First-principles data

PET-OMat-S (machine-learned potential) gives chalcopyrite AgAlSe$_{2}$ (ε_[110] = -0.8%, uniaxial) a mean atomic volume of 25.2 Å³ per atom. Measurements on unstrained AgAlSe2 (I-42d) find a volume of 23.83 Å³/atom (diffraction).